Calculated properties

When trigonal Mn₂Ni₃Co [P3m1, #156] is calculated with MACE-MPA-0 (machine-learned potential), the C44 is 72.49 GPa, the polycrystalline Poisson's ratio ν (Hill average) is 0.294, the polycrystalline longitudinal sound velocity is 5.752 km/s, the transverse acoustic velocity v_T in polycrystalline form is 3.107 km/s and the θ_D from elastic constants is 462.4 K.

We ran DD-RSH-CAM on O vacancy in CaWO4 [I41/a] (remark: further charges may be stable) and found that its transition level ε(1+/2+) measured from the VBM is 3.32 eV, its transition level ε(1+/2+) measured down from the CBM is 4.01 eV, its transition level ε(0/1+) measured from the VBM is 4.60 eV and its transition level ε(0/1+) measured down from the CBM is 2.74 eV.

We ran r2SCAN shifted to the HSE06 gap on cubic Ca₄Ag₃CsF₁₂ [Im-3, #204] and found that its photon energy hν at the 10 per micron onset of direct absorption is 7.68 eV, its direct-transition absorption coefficient α(589 nm) is 0.00 per μm and its ideal solar cell efficiency for a 0.5 μm thick absorber with direct absorption only is 0.0 %.

We ran r2SCAN meta-GGA on Ti15MnC15H [R-3m] and found that its largest atomic magnetic moment is 2.53 μ_B, its magnetisation μ_0M is 0.10 T, its magnitude of the spin polarization at the Fermi level is 5 % and its energy of the lowest non-ferromagnetic order relative to the ferromagnetic state is 17 meV per magnetic atom.

When monoclinic Bi₂Se₃ [Cm, #8] is calculated with SevenNet-0+D3(BJ) (machine-learned potential), the compression modulus is 43 GPa. In the lab, Bi2Se3 (R-3m) shows a bulk modulus of 32.9 GPa (powder, equation-of-state fit).

When pyrite-type PtSb2 [Pa-3] (-2.25% biaxial strain in the (001) plane) is calculated with mBEEF, the average volume per atom is 21 Å³ per atom. In experiments on unstrained PtSb2 (Pa-3), the volume is 22.28 Å³/atom (diffraction).

We ran DFT (PBEsol) on orthorhombic Zn₂AgNiSr [Cmcm, #63] and found that its compression modulus is 69 GPa.

When cubic MoRbFr₂F₆ [Fm-3m, #225] is calculated with r2SCAN+U, the magnetisation μ_0M is 0.16 T.

When rhombohedral CuCo₂Fe₃P₆O₂₄ [R3, #146] is calculated with HSE06 hybrid DFT, the magnitude of the largest Fe magnetic moment within atomic spheres is 4.00 μ_B, the magnitude of the largest Co magnetic moment within atomic spheres is 3.17 μ_B and the magnitude of the largest Cu magnetic moment within atomic spheres is 1.18 μ_B.

When tetragonal Cu₄KSe₃ [P4/mmm, #123] is calculated with r2SCAN meta-GGA, the CIELAB lightness is 53, the CIELAB a* is -2, the b* value is -2 and the colour coordinate C* (CIELAB) is 3.

We ran r2SCAN meta-GGA on MgAs4 [P41212] and found that its m_n* parallel to the (001) plane is 1.4 m_0 and its electron effective mass along c is 1.3 m_0.

We ran r2SCAN meta-GGA on tetragonal ZnLa₂RaO₅ [I4/mcm, #140] and found that its ab-plane hole mass is 1.5 m_0 and its m*_h,∥c is 1.4 m_0.

When NaBr (100) grown on Sb₂AsS₂ (20-1) is calculated with r2SCAN+rVV10, the interface separation energy is 0.253 J m-2, the shortest interatomic distance across the interface is 3.44 angstrom and the potential step due to the interface dipole is 0.0554 eV.

We ran r2SCAN meta-GGA on hexagonal Al₂Ni₃Ca [P6/mmm, #191] and found that its N_3d(E_F) of Ca in states/(eV·Ca atom) is 0.15, its N_3d(E_F) of Ni in states/(eV·Ni atom) is 0.25 and its N_3p(E_F) of Al in states/(eV·Al atom) is 0.27.

We ran GFN1-xTB (tight binding) on tetragonal Ga₂In₃P₄As [I-4m2, #119] and found that its average volume per atom is 25 Å³ per atom.

When rhombohedral Co₃Fe₅ [R-3m, #166] is calculated with r2SCAN + SOC, the magnetocrystalline anisotropy coefficient is -0.076 MJ/m³, the E_MCA is -0.0054 meV per magnetic atom and the spin-only magnetisation is 2.44 T.

When Hᵢ in monoclinic Ga₂Na₂GeO₆ [C2/m, #12] (in the growth that favours it most) is calculated with r2SCAN with HSE06 band edges (remark: further charges may be stable), the defect formation energy ΔH_D,q (q = +1, E_F = E_V) is -2.07 eV and the defect formation energy ΔH_D,q (q = -1, E_F = E_V) is 7.72 eV.

When orthorhombic GaYbRbTe₃ [Cmcm, #63] is calculated with r2SCAN+rVV10, the average volume per atom is 35 Å³ per atom.

When tetragonal InCu₂BS₄ [I-4, #82] is calculated with r2SCAN meta-GGA, the average volume per atom is 17 Å³ per atom.

When As substituting for Sb in GaAlSb2 [I-42d] (1 in 16) is calculated with evGW@r2SCAN, the calculated width of the largest electronic gap close to E_F is 1.190 eV and the calculated energy gap between occupied and unoccupied states is 1.190 eV.

We ran r2SCAN meta-GGA on Gd2Pd3PtSn2 [P3m1] and found that its electronic density of states at the Fermi level N(E_F) is 0.47 per eV per atom.

We ran r2SCAN+rVV10 on Sr4LaSe5 [I4/mmm] and found that its compression modulus is 52 GPa.

We ran r2SCAN meta-GGA on trigonal Co₃VY [P3m1, #156] and found that its magnetization M is 0.0 Bohr magnetons per atom.

When Nd4MgRu [F-43m] is calculated with r2SCAN meta-GGA, the 5d orbital population per Nd atom (occupied states) is 2.3, the centre of gravity of the occupied Nd 5d states with respect to the Fermi energy is -1.31 eV, the 4d orbital population per Ru atom (occupied states) is 7.5 and the centre of gravity of the occupied Ru 4d states with respect to the Fermi energy is -1.90 eV.